Calculated properties

Sr6Sb2AsSe (P21/c) by r2SCAN+rVV10 => volume 37 Å³/atom
Ag1 F6 Ge1 Tl1 (P312) by HSE06 => formation energy -2.2 eV/atom
cubic MnZrF6 (Fm-3m) by PBEsol (remark: without LO-TO splitting) => highest zone-center phonon frequency 628 cm-1
Mo1 O7 P2 (P21/c) by r2SCAN+U => formation energy -2.3 eV/atom
TlGaNpBr6 (P42nm) by r2SCAN+U => nearest neighbours (Np–Br) 2.76 Å, nearest neighbours (Ga–Br) 2.92 Å, nearest neighbours (Tl–Br) 3.26 Å
NdTe(100) (Fm-3m)/Mg(10-10) (P63/mmc) junction by r2SCAN+rVV10 => work of separation 0.801 J/m², shortest distance across 3.22 Å, contact potential -0.484 eV
Bi2 O10 S1 Te2 (C2/c), holes by r2SCAN+SOC (remark: The holes are so heavy that they may hop rather than move in bands, which the calculation assumes) => Seebeck coefficient at 900 K (doping 1e+18 per cm³) 856 μV/K, Seebeck coefficient at 900 K (doping 1e+19 per cm³) 658 μV/K, Seebeck coefficient at 900 K (doping 1e+20 per cm³) 460 μV/K, Seebeck coefficient at 900 K (doping 1e+21 per cm³) 264 μV/K
Fe1 Mn3 Ti2 (R-3m) by r2SCAN => wavelength (dip in reflectance) 400 nm, reflectance (dip in reflectance) 47 %
C20H28Na2O26Zn (C2/m) by r2SCAN+rVV10 => volume 9 Å³/atom
Ga2 Mg3 P4 (C2/c) by r2SCAN+rVV10 => shear modulus 29 GPa, Young's modulus 73 GPa
Sc2MgZr4 (Cmmm) by r2SCAN => interband ε2 (0.5 eV) 78, interband ε2 (0.75 eV) 53, interband ε2 (1 eV) 45, interband ε2 (1.25 eV) 32, interband ε2 (1.5 eV) 26, interband ε2 (2 eV) 19
Ge2 Ir1 Y2 (C2/m) by r2SCAN => net magnetic moment 0.0 μB/atom
HfS (Fm-3m) by r2SCAN => density 10.25 g/cm³, cohesive energy 5.90 eV/atom, states at Fermi level 0.579 per eV per atom
Ca4 N4 Ti1(1 0 1) surface (P-1), Ca termination above CaN, from the bulk band edges by HSE06 => surface electron affinity -0.1 eV
C8H12 (C2/c), under 4 GPa by r2SCAN+D3(BJ) => volume 7 Å³/atom; vs experimental value: C8H12 (C2/c) at ambient pressure: volume 8.51 Å³/atom (103 K, diffraction)
Cl4 Gd3 O4 U1 (Pmm2), 155Gd Mössbauer spectroscopy by r2SCAN => mean isomer shift against a source in SmPd3 0.57 mm/s
Al2 As3 Ga1 (Imm2), under 2 GPa by r2SCAN => lowest optical phonon at the zone centre (negative if imaginary) 84.50 cm⁻¹, mean lattice thermal conductivity at 300 K 50.10 W/(m K), mean lattice thermal conductivity at 300 K with a single isotope of each element 50.80 W/(m K)
Hf(10-11) (P63/mmc)/SrP(10-10) (P-62m) junction by r2SCAN+rVV10 (remark: this method failed a lab check: work of separation) => work of separation 2.33 J/m²
Al1 In2 O6 Sc1 (R3) by r2SCAN => largest longitudinal e 1.55 C/m², largest longitudinal d 6.4 pC/N, largest shear d 5.3 pC/N, size of hydrostatic d 5.0 pC/N, largest longitudinal g 41.8 mV m/N, largest thickness coupling k2 5.9 %
Pb1 Se1 Sn1 Te1 (P21/m), shear strain of +3.6% between the [100] and [010] directions by r2SCAN => theoretical band gap 0.4 eV
Co1 Zn1 Zr1(1 3 0) surface (Cmcm) by BEEF-vdW, on RPBE's structures => adsorption energy of H by BEEF-vdW -0.69 eV
V5Mo4Pd (P4/mmm) by r2SCAN => formation energy -0.1 eV/atom
Ag2 Hg1 S4 Sn1 (Pmn21), vanadium dopant on a Sn site, 1 out of 4 by HSE06 (remark: doubtful: it includes the strain energy of another functional's geometry) => substitution energy -1.3 eV
amorphous Al53Hf36Si11 oxide by r2SCAN+rVV10 (remark: a learned potential made the glass) => Cahill-Pohl minimum thermal conductivity at 300 K 1.1 W/(m K), Cahill-Pohl minimum thermal conductivity at high temperature 1.3 W/(m K), longitudinal speed of sound 5.76 km/s, transverse speed of sound 3.11 km/s